According to DFT-HSE06, the Ru-Co-Ni-Al compound RuCo2NiAl2 (P3m1) (under an applied pressure of 5 GPa) has an atomic volume of 11.9 Å³/atom.
At the r2SCAN+rVV10 level, ZnAlPO (P4/nmm) shows an atomic volume of 15.1 Å³/atom.
At the vdW-DF-cx level, zircon-type ytterbium orthovanadate shows an atomic volume of 12.9 Å³/atom. When YbVO4 (I41/amd) is measured, the volume is 12.87 Å³/atom (diffraction).
According to DFT-r2SCAN, BiCd2InO6 (bismuth cadmium indium oxide) (R3) has an atomic volume of 13.6 Å³/atom.